First-principles data

compound	symmetry	system	functional	V/N [Å³/atom]	measured
La₂O₂Te	I4/mmm	-	DFT (PBE)	22.6	volume 22.13 Å³/atom (diffraction)
Ba₂AuP	Fm-3m	-	DFT (r2SCAN)	30.6	-
AcBiSb₂O₈	C2	-	DFT (r2SCAN)	14.2	-
Li₂AgCl₃	P-3m1	-	DFT (r2SCAN)	18.4	-
BaNiF₆	R-3m	-	r2SCAN+U	13.5	-
AlI	P63/mmc	-	DFT (PBEsol)	31.9	-
PNbO₄	Cmmm	-	DFT (PBEsol)	9.4	-
RbLiMoO₄	P6₃	-	DFT (PBE)	19.0	-
BaSn₃	P6₃/mmc	-	DFT (PBE)	32.4	volume 30.93 Å³/atom (120 K, diffraction)
NaOsO3	P21/m	-	DFT (r2SCAN)	10.8	-
HgCdTe₂	P2₁2₁2₁	-	r2SCAN+rVV10	33.5	-
LiBaSb	P63/mmc	-	r2SCAN+rVV10	31.6	volume 31.22 Å³/atom (293 K, diffraction)
Sc₆RhTe₂	P-62m	-	DFT (r2SCAN)	22.1	volume 22.00 Å³/atom (diffraction)
B20 PtAl	P2₁3	at 6 GPa	DFT (PBE)	14.4	-
YTlSe₂	R-3m	-	DFT (PBEsol)	27.7	-
Pb₅Fe₂O₇Cl₂	I4/mmm	-	r2SCAN+U+rVV10	16.9	-
Ca₂PI	R-3m	-	PET-OMAD-S (machine-learned potential)	28.5	volume 29.75 Å³/atom (diffraction)
cubic TiH₂	-	at 6 GPa	SCAN	6.8	TiH2 (Fm-3m) at ambient pressure: volume 7.42 Å³/atom (diffraction)
GaInN₂	R-3m	-	DFT (PBEsol)	11.0	-
Y₁₀NiCd₃	P6₃/mmc	-	DFT (PBE)	28.2	-
FeTcO₃	Pnma	-	r2SCAN+U	10.6	-
Li₂InGaTe₄	I-4	-	DFT-LDA	29.7	-
ScGaAl₂	P4/mmm	-	DFT (PBE)	17.2	-
Si₂GeSn	P-4m2	+2% biaxial strain in the (001) plane	DFT (r2SCAN)	24.8	-
BaAgSF	P4/nmm	-	DFT (PBEsol)	20.1	-
zinc-blende AlP	F-43m	-	DFT (PBE)	21.1	-
Ca(OH)₂	Pmn2₁	-	r2SCAN+D3	10.2	Ca(OH)2 (P-3m1): volume 10.96 Å³/atom (diffraction)
Zr₃TaCN₃	P4/mmm	-	DFT (r2SCAN)	11.8	-
MoTeO6	R-3	-	r2SCAN+rVV10	11.8	-
Co₃Pt	I4/mmm	-	DFT (r2SCAN)	12.1	-
CsCrBr₃	P6₃/mmc	-	DFT (PBE)	33.7	CsCrBr3 (P63mc): volume 32.44 Å³/atom (diffraction)
YNi₂B₂C	I4/mmm	-	DFT-LDA	10.2	-